DFT results

Task: estimate the DFT (r2SCAN) result for the (20-21) hexagonal Ga2Co3La surface (P6/mmm) (top layer 2 Co, then Co and, on the other side, top layer 2 Ga, then 2 Co).
Answer: mean surface excess energy per unit area 1.40 J/m^2 and isotropic part of the mean tensile surface stress 2.0 N/m

Task: estimate the DFT (r2SCAN) result for tetragonal Al2Ag5 (I4/mmm).
Answer: electronic density of states near the Fermi level (within about 0.2 eV) 0.227 states/eV per atom

Q: What does BEEF-vdW give for a slab model of the (10-10) surface of GaFe3 (~13 Å thick)?
A: The work function φ is 4.78 eV.

Task: estimate the DFT (r2SCAN) result for the (211) surface of NaCaBiO4 (Imma) (remark: may be polar).
Answer: surface energy per unit area 0.97 J/m^2

Q: What does optB88-vdW give for HfZrVS6 (R3)?
A: The net magnetic moment μ is 0.11 Bohr magnetons per atom.

Task: estimate the evGW0@r2SCAN result for trigonal Pb3SeTe2 (P-3m1).
Answer: computed band gap 0.97 eV

Task: estimate the DFT (r2SCAN) result for B-Ta2O5 (C2/c).
Answer: shear modulus G 78 GPa and Young's modulus 197 GPa
In experiments on Ta2O5 (amorphous), the Young's modulus is 140 GPa (500 nm thick deposited film, nanoindentation). In experiments on Ta2O5 (phase not stated), the shear modulus is 58 GPa (effective C44 of textured sputtered film, surface acoustic waves).

Q: What does r2SCAN+rVV10 give for orthorhombic silicon(IV) selenide (Ibam)?
A: The ΔHf is -0.49 eV per atom.
In experiments on it, the formation enthalpy is -180 kJ/mol (298 K, thermochemical tables).

Q: What does r2SCAN+rVV10 give for Bi2TeS2 (R3m)?
A: The root-mean-square displacement of Bi along one axis at 0 K is 0.037 Å, the root-mean-square displacement of Te along one axis at 0 K is 0.040 Å and the root-mean-square displacement of S along one axis at 0 K is 0.059 Å.

Task: estimate the DFT (r2SCAN) result for monoclinic CoFeSb4 (P2/m).
Answer: magnetization 0.013 T and spin polarization P at the Fermi energy -52 %

Q: What does r2SCAN+rVV10 shifted to the HSE06 gap give for C7H5CuN3O2 (Pnma)?
A: The optical absorption edge at 1 μm⁻¹ (direct transitions only) is 3.64 eV, the computed energy difference ΔE (absorption onset minus band gap) is 0.27 eV, the optical absorption edge at 10 μm⁻¹ (direct transitions only) is 4.69 eV, the direct contribution to the absorption coefficient at 589 nm is 0.00 per μm and the photovoltaic efficiency limit of a 0.5 μm film from direct optical transitions is 0.7 %.

Task: estimate the r2SCAN+rVV10 result for monoclinic SnBa5Te6 (C2/m).
Answer: elastic modulus c46 12.4 GPa

Q: What does SCAN give for cubic Cu4PdHf (F-43m)?
A: The computed band gap is 0.00 eV.

Task: estimate the DFT (r2SCAN) result for triclinic NbTbEuCaO6 (P-1) (remark: without scattering by spins).
Answer: κL along a at room temperature (BTE, r2SCAN) 2.13 W m⁻¹ K⁻¹, κL along b at room temperature (r2SCAN, phonon BTE) 2.16 W m⁻¹ K⁻¹, c-axis lattice thermal conductivity at room temperature from the Boltzmann transport equation with r2SCAN 2.29 W m⁻¹ K⁻¹, isotopically pure average lattice thermal conductivity at room temperature (r2SCAN, BTE) 2.19 W m⁻¹ K⁻¹ and r2SCAN Boltzmann-transport lattice thermal conductivity κl along the best-conducting direction at room temperature 2.35 W m⁻¹ K⁻¹

Task: estimate the r2SCAN+U result for monoclinic Mo2P4O15 (P21).
Answer: K/μ 1.10, vl 5.29 km s⁻¹, transverse speed of sound 3.39 km s⁻¹, mean sound speed 3.72 km s⁻¹, Debye characteristic temperature 462 K and glass limit of κ_lat 1.2 W m⁻¹ K⁻¹

Task: estimate the r2SCAN with HSE06 band edges result for Te_Al in trigonal AlYTeO6 (P-31c) (remark: further charges may be stable).
Answer: PL FWHM (300 K, hole capture, initial charge +2) 0.86 eV